First-principles data

Q: What does r2SCAN give for chalcopyrite SnMgAs2?
A: The shear modulus is 25 GPa and the Young's modulus is 65 GPa.

Task: estimate the r2SCAN result for LaCeSi (space group I4/mmm).
Answer: formation energy -0.61 eV/atom

Q: What does r2SCAN give for Pt3ZnO6 (space group Cmmm, #65)?
A: The volume is 11.2 Å³/atom.

Task: estimate the HSE06 result for ordered Na0.25Li0.75Cl (space group Imm2, #44).
Answer: hole mass (harmonic mean over directions) 1.190 m_e and highest zone-centre vibration of the computed cell 387.2 cm⁻¹

Task: estimate the HSE06+SOC result for p-type transport in Sr2BaS3 (space group P-3m1, #164).
Answer: highest power factor over relaxation time (300 K) 11 ×10¹⁰ W/(m K² s) and highest power factor over relaxation time (900 K) 55 ×10¹⁰ W/(m K² s)

Task: estimate the r2SCAN result for Cr2Na3H9 (space group P-3m1, #164).
Answer: largest spin moment within a sphere 2.03 μB

Task: estimate the r2SCAN+rVV10 with HSE06 band edges result for Sb on the Ga site in Al2GaSb3 (space group Cc, #9) (remark: further charges may be stable).
Answer: emission width at 300 K (hole capture at charge 0) 0.17 eV

Task: estimate the r2SCAN+rVV10 result for BiSnAs (space group C2/m, #12).
Answer: states at Fermi level with spin-orbit coupling 0.42 per eV per atom

Q: What does r2SCAN give for Ba3Si2B6O16 (space group P-1, #2)?
A: The energy above hull is 0.0 meV/atom, the cohesive energy is 6.60 eV/atom and the density is 4.22 g/cm³.

Q: What does r2SCAN give for CdS (space group R3m, #160) (under 3 GPa)?
A: The volume is 24.3 Å³/atom.
As measured, CdS (F-43m) at ambient pressure has a volume of 24.81 Å³/atom (diffraction).

Task: estimate the r2SCAN result for AlIrY (space group Pbcm, #57).
Answer: mean interband ε2 from 800 to 2500 nm 22

Task: estimate the r2SCAN result for Sn2La5Si (space group Pbam, #55).
Answer: states at the Fermi level per eV per atom of its element (La 5d) 0.66, states at the Fermi level per eV per atom of its element (La 4f) 0.054, states at the Fermi level per eV per atom of its element (Sn 5s) 0.005, states at the Fermi level per eV per atom of its element (Sn 5p) 0.12 and states at the Fermi level per eV per atom of its element (Si 3p) 0.11

Q: What does r2SCAN give for Zn6AgRh (space group Pmm2, #25)?
A: The elastic constant (C44) is 26.3 GPa, the elastic constant (C55) is 52.2 GPa and the elastic constant (C66) is 34.4 GPa.

Q: What does AM05 give for Hg2Zn2SSeTe2 (space group Fmm2, #42)?
A: The energy of mixing from Hg4SSeTe2 and Zn4SSeTe2 in the I-42m structure is 14.53 meV/atom.

Task: estimate the r2SCAN with HSE06 band edges result for P substituting for S in HfS2 (space group Fd-3m, #227) (growth conditions giving the lowest defect formation energy) (remark: further charges may be stable).
Answer: formation energy with Fermi level at valence band top (charge +3) -0.49 eV, formation energy with Fermi level at valence band top (charge +2) 0.64 eV, formation energy with Fermi level at valence band top (charge +1) 1.19 eV, formation energy with Fermi level at valence band top (charge 0) 1.78 eV and formation energy with Fermi level at valence band top (charge -1) 2.51 eV

Q: What does r2SCAN give for Sr2NbO4 (space group I4/mmm)?
A: The unscreened plasma energy of free electrons is 2.97 eV, the least unscreened plasma energy over polarisations is 0.30 eV, the lowest plasmon is 1.73 eV, the width of clear window above plasmon is 2.62 eV, the sunlight absorbed by an opaque piece is 66 % and the daylight through a 10 nm film is 93 %.